Computed values

| Compound | Symmetry | Functional | Average volume per atom [Å³/atom] | expt. |
|---|---|---|---|---|
| CrB-type ScGa | - | r²SCAN | 19.9 | volume 19.98 Å³/atom (diffraction) |
| NiSnSb | Pmn21 | GGA-PBEsol | 20.3 | - |